Within r2SCAN meta-GGA, La3Rh4Ge4 [Immm] is found to have an average volume per atom of 20 A^3/atom.
CaZnGa [C2/m] was studied in r2SCAN meta-GGA, where its average volume per atom equals 21 A^3/atom.
MgNb2Ru3 [P4/mmm] was studied in HSE06 hybrid DFT, where its average volume per atom equals 15 A^3/atom.
Cd4STe3 [Amm2] was studied in MS-PBEl, where its average volume per atom equals 33 A^3/atom.
Within MACE-MPA-0+D3(BJ) (machine-learned potential), MgIn2SeSTe2 [P1] (P1 order with 50% unlike pairs) is found to have an average volume per atom of 31 A^3/atom.
AgSbS16F6 [C2/c] (at 1 GPa) was studied in HSE06+D3(BJ), where its average volume per atom equals 20 A^3/atom. In the lab, AgSbS16F6 (C2/c) at ambient pressure shows a volume of 21.92 Å³/atom (diffraction).
Within r2SCANh, Cd3Se2S [Cc] is found to have an average volume per atom of 28 A^3/atom.
Mn3GeO4 [Pmn21] was studied in r2SCAN+U, where its average volume per atom equals 14 A^3/atom.
Within N12, Sc4BSb2 [I4/mmm] is found to have an average volume per atom of 21 A^3/atom.
Zr3C2N [Immm] was studied in OFR2, where its average volume per atom equals 13 A^3/atom.
CrRh2O6 [P-31m] was studied in r2SCAN meta-GGA, where its average volume per atom equals 10 A^3/atom.
Within r2SCAN+rVV10, chalcopyrite lithium indium diselenide is found to have an average volume per atom of 26 A^3/atom.
breyite (CaSiO3) [P-1] was studied in r2SCAN+rVV10, where its average volume per atom equals 12 A^3/atom. In experiments on CaSiO3 (P-1), the volume is 12.56 Å³/atom (diffraction).
IrPtAl2 [Fm-3m] (1 + 1 superlattice) was studied in GGA-PBEsol, where its average volume per atom equals 14 A^3/atom.
CsTlCu2Br4 [I222] was studied in r2SCAN meta-GGA, where its average volume per atom equals 35 A^3/atom.
Mg4Pb4TeS3Se4 [P1] was studied in HSE06 hybrid DFT, where its average volume per atom equals 25 A^3/atom.
Within r2SCAN meta-GGA, Mg2RuGa3 [R-3m] (-2% biaxial strain in the (0001) plane) is found to have an average volume per atom of 16 A^3/atom.
Within GGA-PBEsol, AlGaSnBi2 [I-4m2] is found to have an average volume per atom of 25 A^3/atom.
CdSnGeZnS4 [Pm] was studied in r2SCAN meta-GGA, where its average volume per atom equals 24 A^3/atom.
Within PET-OMAD-S (machine-learned potential), Mg2Cd2SSe3 [Cm] is found to have an average volume per atom of 26 A^3/atom.
Within GGA-PBEsol, Cs2Hg3S4 [Ibam] is found to have an average volume per atom of 29 A^3/atom. When it is measured, the volume is 29.19 Å³/atom (293 K, diffraction).
Within GGA-PBEsol, TaW2 [Fd-3m] is found to have an average volume per atom of 17 A^3/atom.
InGa3As2Sb2 [Amm2] (at 6 GPa) was studied in optB88-vdW, where its average volume per atom equals 26 A^3/atom.
InAlWO6 [P-31c] was studied in MACE-MPA-0+D3(BJ) (machine-learned potential), where its average volume per atom equals 11 A^3/atom.
Y2Pd3Ga4 [Cmce] was studied in r2SCAN meta-GGA, where its average volume per atom equals 18 A^3/atom.
Lu4O5 [P-1] was studied in r2SCAN meta-GGA, where its average volume per atom equals 15 A^3/atom.
Within r2SCAN meta-GGA, CsNaNbOF5 [Pbcn] is found to have an average volume per atom of 17 A^3/atom. Experimentally, it has a volume of 17.12 Å³/atom (153 K, diffraction).
MgHfB4 [P6/mmm] was studied in r2SCAN meta-GGA, where its average volume per atom equals 10 A^3/atom.
BaLaNi10 [Pmmm] was studied in r2SCAN meta-GGA, where its average volume per atom equals 14 A^3/atom.
Within GGA-PBEsol, Cd3Hg3Se2Te3S [Cm] is found to have an average volume per atom of 31 A^3/atom.
Within r2SCAN meta-GGA, Ta4RhSn [I422] is found to have an average volume per atom of 18 A^3/atom.
Within r2SCAN+rVV10, K3CeAc2S6 [C2/m] is found to have an average volume per atom of 30 A^3/atom.